DFT results

Ba2PdPtGa6 [R-3m, #166] by r²SCAN → energy above the convex hull 49 meV per atom, crystal binding energy relative to isolated atoms 3.71 eV per atom, DOS at E_F 0.22 per eV per atom, unenhanced Sommerfeld coefficient γ 5.3 mJ/(mol K²), crystal density 7.37 g/cc, DFT+SOC formation energy -0.616 eV per atom
a-Ta0.51Ni0.49 by r²SCAN (remark: a learned potential made the glass) → electronic density of states at the Fermi energy 0.83 per eV per atom, bare linear-in-T coefficient of the electronic specific heat 2.4 ×10⁻⁴ k_B/K per atom
In4Co4BiSb3 [P-43m, #215] by PBEsol+DMFT → electronic specific-heat coefficient γ 16.82 mJ/(mol K²)
LaMg2GaGe [I4mm] by r²SCAN → energy above the convex hull 18 meV per atom, crystal binding energy relative to isolated atoms 3.39 eV per atom, DOS at E_F 0.39 per eV per atom, unenhanced Sommerfeld coefficient γ 4.60 mJ/(mol K²), crystal density 4.85 g/cc
IrCd2 [Fm-3m, #225] by r²SCAN → min. optical phonon freq. at Γ (imag. as negative) 133.7 cm^-1, linear CTE α_avg (300 K) 10.35 ×10⁻⁶ K⁻¹, macroscopic Grüneisen parameter at 300 K 1.687, C_p(300 K) 74.88 J/(mol K), entropy at 298.15 K 130.68 J/(mol K)
HfV3S3Se5 [P3m1] by PBEsol+DMFT → electronic specific-heat coefficient γ 65.82 mJ/(mol K²)
La2PdCu3Ge4 [P-4m2, #115] by r²SCAN → energy above the convex hull 36 meV per atom, crystal binding energy relative to isolated atoms 4.55 eV per atom, DOS at E_F 0.37 per eV per atom, unenhanced Sommerfeld coefficient γ 8.7 mJ/(mol K²), crystal density 7.78 g/cc
Zr6ON [P-31c, #163] by r²SCAN → energy above the convex hull 0.0 meV per atom, crystal binding energy relative to isolated atoms 6.50 eV per atom, DOS at E_F 0.66 per eV per atom, unenhanced Sommerfeld coefficient γ 12.40 mJ/(mol K²), crystal density 6.61 g/cc
Mg3HfZr2N6 [C2/m, #12] by r²SCAN → phonon entropy at 50 K 8 J/(mol K), phonon entropy at 100 K 40 J/(mol K), phonon entropy at 200 K 126 J/(mol K), phonon entropy at 298 K 208 J/(mol K), phonon entropy at 600 K 386 J/(mol K), phonon entropy at 1000 K 533 J/(mol K)
a-Co0.55Fe0.21Zr0.14B0.1 by r²SCAN (remark: a learned potential made the glass) → vibrational entropy at 300 K 3.45 k_B per atom, zero-point vibrational energy (ZPVE) 40.6 meV per atom
YSc3O6 [P21/m] by r²SCAN → isochoric molar heat capacity at 50 K 14 J/(mol K), isochoric molar heat capacity at 100 K 62 J/(mol K), isochoric molar heat capacity at 200 K 149 J/(mol K), isochoric molar heat capacity at 298 K 192 J/(mol K), isochoric molar heat capacity at 600 K 233 J/(mol K), isochoric molar heat capacity at 1000 K 243 J/(mol K)
Li2CuUS4 [P2/m] by r²SCAN → energy above the convex hull 73 meV per atom, crystal binding energy relative to isolated atoms 4.33 eV per atom, DOS at E_F 0.33 per eV per atom, unenhanced Sommerfeld coefficient γ 6.16 mJ/(mol K²), crystal density 4.99 g/cc, DFT+SOC formation energy -1.294 eV per atom
Eu2V2O7 [C2/m, #12] by r²SCAN → energy above the convex hull 35 meV per atom, crystal binding energy relative to isolated atoms 6.08 eV per atom, DOS at E_F 0.32 per eV per atom, unenhanced Sommerfeld coefficient γ 8.2 mJ/(mol K²), crystal density 5.00 g/cc
Ta2Nb3Mo3 [Immm, #71] by r²SCAN → energy above the convex hull 27 meV per atom, crystal binding energy relative to isolated atoms 6.62 eV per atom, DOS at E_F 0.74 per eV per atom, unenhanced Sommerfeld coefficient γ 14.00 mJ/(mol K²), crystal density 11.33 g/cc, DFT+SOC formation energy -0.114 eV per atom
ScHf2Zr3N6 [C2/m] by r²SCAN → energy above the convex hull 23 meV per atom, crystal binding energy relative to isolated atoms 7.20 eV per atom, DOS at E_F 0.27 per eV per atom, unenhanced Sommerfeld coefficient γ 7.7 mJ/(mol K²), crystal density 8.93 g/cc, DFT+SOC formation energy -1.990 eV per atom
Ir2VGa [P4/mmm, #123] by r²SCAN → energy above the convex hull 7 meV per atom, crystal binding energy relative to isolated atoms 5.99 eV per atom, DOS at E_F 0.39 per eV per atom, unenhanced Sommerfeld coefficient γ 3.64 mJ/(mol K²), crystal density 15.2 g/cc, DFT+SOC formation energy -0.535 eV per atom
Co2NiMgN [P4/mmm, #123] by PBEsol+DMFT → electronic specific-heat coefficient γ 34.800 mJ/(mol K²)
HfTiIr2Cu2Ga2 [P-4m2, #115] by PBEsol+DMFT → electronic specific-heat coefficient γ 12.968 mJ/(mol K²)
alpha-copper indium selenide (CuInSe2) by GGA-PBEsol → linear CTE α_avg (300 K) 6.584 ×10⁻⁶ K⁻¹, macroscopic Grüneisen parameter at 300 K 0.759, C_p(300 K) 95.96 J/(mol K), entropy at 298.15 K 158.72 J/(mol K); vs observed: linear thermal expansion coefficient = 6.6 10⁻⁶/K, standard entropy = 158.2 J/(mol K) (298.15 K, adiabatic calorimetry)
melt-quenched amorphous AlLaYOxNy (Al:La:Y = 86:8:6, O:N = 70:30) by r²SCAN+rVV10 (remark: a learned potential made the glass) → vibrational entropy at 300 K 1.73 k_B per atom, zero-point vibrational energy (ZPVE) 86.9 meV per atom
SrPt2Zn2 [P4/nmm, #129] by r²SCAN → energy above the convex hull 1 meV per atom, crystal binding energy relative to isolated atoms 3.98 eV per atom, DOS at E_F 0.31 per eV per atom, unenhanced Sommerfeld coefficient γ 3.60 mJ/(mol K²), crystal density 10.43 g/cc, DFT+SOC formation energy -0.728 eV per atom
Pd8Bi4Se [Pmm2, #25] by r²SCAN → energy above the convex hull 95 meV per atom, crystal binding energy relative to isolated atoms 3.62 eV per atom, DOS at E_F 0.64 per eV per atom, unenhanced Sommerfeld coefficient γ 19.5 mJ/(mol K²), crystal density 11.63 g/cc, DFT+SOC formation energy -0.148 eV per atom
NbW7 [P4/mmm, #123], at 16 GPa by PBEsol+DMFT → electronic specific-heat coefficient γ 6.728 mJ/(mol K²)
CaC2 [P2] by r²SCAN, harmonic → upper-to-lower edge frequency ratio of the lowest phonon band gap (r2SCAN, 1 if no gap) 1.26, phonon zero-point energy computed with the r2SCAN functional 92.0 meV per atom, r2SCAN vibrational entropy at 298 K 57.0 J/(mol K); vs observed: CaC2 (I4/mmm): standard entropy = 70.3 J/(mol K) (298.15 K)
Ca2BiHfO6 [R3, #146] by r²SCAN → isochoric molar heat capacity at 50 K 33 J/(mol K), isochoric molar heat capacity at 100 K 93 J/(mol K), isochoric molar heat capacity at 200 K 173 J/(mol K), isochoric molar heat capacity at 298 K 208 J/(mol K), isochoric molar heat capacity at 600 K 237 J/(mol K), isochoric molar heat capacity at 1000 K 245 J/(mol K)
ScWAs3 [Cm, #8] by PET-MAD, harmonic, at constant volume, on a structure that the potential relaxed and DFT didn't → harmonic phonon heat capacity at 298 K calculated with a machine-learned potential 117.5 J/(mol K)
Ba3NiZn2 [Pnma, #62] by r²SCAN → energy above the convex hull 67 meV per atom, crystal binding energy relative to isolated atoms 2.38 eV per atom, DOS at E_F 0.88 per eV per atom, unenhanced Sommerfeld coefficient γ 12.48 mJ/(mol K²), crystal density 4.72 g/cc
La2CoRh [Amm2, #38] by r²SCAN → energy above the convex hull 133 meV per atom, crystal binding energy relative to isolated atoms 4.84 eV per atom, DOS at E_F 0.56 per eV per atom, unenhanced Sommerfeld coefficient γ 5.28 mJ/(mol K²), crystal density 7.56 g/cc
Fe6CoGe [R-3m, #166] by r²SCAN → energy above the convex hull 20 meV per atom, crystal binding energy relative to isolated atoms 4.66 eV per atom, DOS at E_F 0.54 per eV per atom, unenhanced Sommerfeld coefficient γ 10.24 mJ/(mol K²), crystal density 8.20 g/cc
La4Ru3 [C2/m] by r²SCAN → energy above the convex hull 40 meV per atom, crystal binding energy relative to isolated atoms 5.18 eV per atom, DOS at E_F 0.53 per eV per atom, unenhanced Sommerfeld coefficient γ 8.82 mJ/(mol K²), crystal density 8.25 g/cc
V4Cr [R-3m, #166] by r²SCAN → energy above the convex hull 17 meV per atom, crystal binding energy relative to isolated atoms 4.42 eV per atom, DOS at E_F 1.13 per eV per atom, unenhanced Sommerfeld coefficient γ 13.30 mJ/(mol K²), crystal density 6.57 g/cc
Zr4SnC2Sb [P-6m2, #187] by r²SCAN → energy above the convex hull 30 meV per atom, crystal binding energy relative to isolated atoms 6.36 eV per atom, DOS at E_F 0.48 per eV per atom, unenhanced Sommerfeld coefficient γ 9.12 mJ/(mol K²), crystal density 7.24 g/cc, DFT+SOC formation energy -0.888 eV per atom